Simulation summary

Calculations on K3P (P63/mmc) with HSE yield a density of 1.743 g/cm3, a mean NN distance of 3.303 Å, a unit cell dimension a of 5.691 Å, a lattice constant c of 10.07 Å and an average distance from the K site to the atoms in its nearest-neighbour shell of 3.613 Å. In experiments on it, a = 5.691, c = 10.05 Å (powder, X-ray diffraction).